Computed values

Calculations on C8H5NO5 (P2_1/c) with r2SCAN+rVV10 yield a mean Bader basin volume V_Bader of C of 8.5 Å³, a mean Bader basin volume V_Bader of H of 5.5 Å³, a mean Bader basin volume V_Bader of O of 15.4 Å³ and a mean Bader basin volume V_Bader of N of 7.6 Å³.

With r²SCAN, we obtain for HoFe2B2 (I4/mmm) a ρλ along the worst axis of 19.7 ×10⁻¹⁶ Ω m² and a spin polarisation of the current of 71 %.

Calculations on PbZrO3 (PZO) (R-3c) with r2SCAN shifted to the HSE06 gap + spin-orbit coupling yield a refractive index n (λ → ∞) of 2.42, a high-frequency dielectric constant of 5.88, a n at 589 nm of 2.54, an optical anisotropy Δn in the long-wavelength limit of 0.037, a birefringence at 589 nm of 0.039 and a reciprocal dispersive power of 16. In the lab, PbZrO3 (Pbam) shows a refractive index of 2.18 (at 589 nm, middle principal value) and an electronic permittivity of 4.8.

Calculations on Gd3ONSe2 (C2/m) with r²SCAN yield a magnitude of e²qQ/h at the N site of 0.814 MHz and a highest N NQR frequency of 0.628 MHz.

Calculations on HfTiN2S (I4mm) (-1% biaxial strain in the (001) plane) with r²SCAN yield a strain energy per atom of 2.595 meV/atom and a ⟨σ_∥⟩ (tension positive) of -2.273 GPa.

Calculations on BaBiO3(111) (C2/m) covered by MgPd(110) (Pm-3m) with r2SCAN+rVV10 yield a shortest distance across the interface of 1.95 Å and an interfacial dipole energy of -0.13 eV.

Calculations on a cadmium vacancy (V_Cd) in Cd4Te3Se (Pmm2) (site 1a: 0 0 0) with r2SCAN+rVV10 with HSE06 band edges (remark: further charges may be stable) yield a number of unpaired electrons in the +2 charge state of 0.00, a number of unpaired electrons in the 0 charge state of 0.00, a number of unpaired electrons in the -1 charge state of 1 and a number of unpaired electrons in the -2 charge state of 0.00.

Calculations on Zr12In3Ga (P4/mmm) with r²SCAN yield a single-crystal elastic constant C11 of 147 GPa, a single-crystal elastic constant C12 of 77.4 GPa, a single-crystal elastic constant C13 of 77.8 GPa, a single-crystal elastic constant C33 of 147 GPa, a single-crystal elastic constant C44 of 74.7 GPa and a single-crystal elastic constant C66 of 75.6 GPa.

Calculations on the (100) surface of AgScCr2O8 (I-4m2) (ending in O over O and AgScCr2O4, from the bulk band edges) with r²SCAN yield a surface electron affinity χ of 5.78 eV.

Calculations on Pb2CdI6 (P-31m) (300 K) with r2SCAN+rVV10 yield a median group velocity of heat-carrying phonons along the direction of lowest thermal conductivity of 0.78 km s⁻¹ and a median lifetime of heat-carrying phonons along the direction of lowest thermal conductivity of 22 ps.

Calculations on Ta3B4 (Immm) with r²SCAN yield a thermal expansion coefficient along the a axis at 300 K of 3.6 10⁻⁶/K, an axial thermal expansivity (1/b)(db/dT) at 300 K of 6.9 10⁻⁶/K and a lattice thermal expansion coefficient (1/c)(dc/dT) at 300 K of 5.2 10⁻⁶/K.

Calculations on the Si0.8Ca0.2O1.8/4H-SiC insulator-semiconductor interface with r2SCAN with hybrid band edges (remark: a learned potential made the glass) yield a valence-edge offset (hole barrier) of 2.568 eV.

Calculations on SrCuMn2O5 (P2/c) with r2SCAN+U yield a maximum atomic magnetic moment μ_max of 3.32 μB, a spontaneous magnetization of 0.00 T and a magnetic energy difference ΔE = E_other − E_FM (lowest-energy other order) of -34 meV per magnetic atom.

Calculations on MgZn4Se3Te2 (Cm) ((001) biaxial strain, ε = +1%) with GGA-PBEsol yield a lowest optical-branch frequency at the BZ center (negative for an imaginary mode) of 47.53 cm-1.

With r2SCAN+rVV10 with HSE06 band edges, we obtain for Mg on Ge's site in MgGeTe2 (R-3m) (in the growth that favours it most) (remark: Its formation energy is below zero at every Fermi level, so either the crystal takes up this defect in bulk, or a competing phase that would limit it isn't listed) a ΔE_f(q = 0) with the Fermi energy at the VBM of -0.46 eV.

With r2SCAN+rVV10, we obtain for Y4ScSe7 (Cm) a DOS(E_F) of 0.14 per eV per atom.

With GGA-PBEsol, we obtain for Sc2TeS (R3m) ((10-10) biaxial strain, ε = -1%) (remark: doubtful: the k-mesh, or the interpolation on it, may be too coarse) a DOS within ~0.2 eV of E_F of 0.201 states/eV per atom and a mean Fermi velocity ⟨v_F⟩ of 2.892 10⁵ m/s.

Calculations on NdPtAl (Pnma) with r²SCAN yield an enthalpy of formation of -1.14 eV/atom.

Calculations on NbRhP (Pnma) with r²SCAN yield a single-crystal elastic constant C11 of 305 GPa, a single-crystal elastic constant C12 of 223 GPa, a single-crystal elastic constant C13 of 170 GPa, a single-crystal elastic constant C22 of 336 GPa, a single-crystal elastic constant C23 of 187 GPa and a single-crystal elastic constant C33 of 427 GPa.

Calculations on PdIrTe3 (Cmc21) with r²SCAN yield an enthalpy of formation of -0.32 eV/atom.

Calculations on Fe3Al (P2/m) with r²SCAN yield a hyperbolic window width of 0.00 eV and a mean imaginary part of the interband dielectric function from 800 to 2500 nm of 31.

Calculations on Cs2AcPu2O7 (I4/mmm) with r2SCAN+U yield a per-atom electron population of the occupied Pu(6d) states of 1.5, a VBM-referenced center of mass of the occupied Pu 6d partial DOS of -3.85 eV, a per-atom electron population of the occupied Pu(5f) states of 4.7, a VBM-referenced center of mass of the occupied Pu 5f partial DOS of -1.84 eV, a per-atom electron population of the occupied O(2p) states of 4.7 and a VBM-referenced center of mass of the occupied O 2p partial DOS of -2.94 eV.

Calculations on rutile VO2 (P42/mnm) with GGA-PBEsol yield a cell volume per atom of 9.6 Å³/atom. As measured, it has a volume of 9.77 Å³/atom (diffraction).

With M05, we obtain for GeSi2 (I-4m2) a calculated energy band gap of 1.98 eV.

Calculations on CaAg2Ga (Pnma) with r²SCAN yield a cell volume per atom of 20.7 Å³/atom.

With r²SCAN, we obtain for Hf2VS4 (C2/m) a net spin moment of 0.00 Bohr magnetons per atom.

Calculations on Sc2Ru3Cu (R-3m) with r²SCAN yield a Sc atomic magnetic moment μ(Sc) of -0.10 μB and a Ru atomic magnetic moment μ(Ru) of 0.39 μB.

With HSE, we obtain for KLi2SbSe4 (I-42m) a calculated energy band gap of 2.26 eV.

With r2SCAN+rVV10 with HSE06 band edges, we obtain for Ti(0001) (P6_3/mmc) on a CsBr(110) (Pm-3m) substrate (remark: this method failed a lab check: a barrier's change between two metals on one substrate) an electron injection barrier of 0.845 eV and a hole injection barrier of 4.72 eV.

With r²SCAN, we obtain for Li2Au4AlSn (R-3m) an average Bader charge of Li of 0.87 e, an average Bader charge of Au of -1.06 e, an average Bader charge of Al of 1.94 e and an average Bader charge of Sn of 0.54 e.

Calculations on L12 Pt3Pb (Pm-3m) with GGA-PBEsol yield a cell volume per atom of 16.8 Å³/atom. As measured, it has a volume of 16.71 Å³/atom (diffraction).

With r2SCAN+rVV10, we obtain for a-SbSeS (atomic ratio Sb:Se:S = 15:51:34) (remark: a learned potential made the glass; this method failed its lab check; its conductivities tend to be low) an Allen-Feldman thermal conductivity at 100 K of 0.132 W/m·K, an Allen-Feldman thermal conductivity at 150 K of 0.138 W/m·K, an Allen-Feldman thermal conductivity at 200 K of 0.141 W/m·K, an Allen-Feldman thermal conductivity at 250 K of 0.142 W/m·K, an Allen-Feldman thermal conductivity at 400 K of 0.144 W/m·K and an Allen-Feldman thermal conductivity at 500 K of 0.144 W/m·K.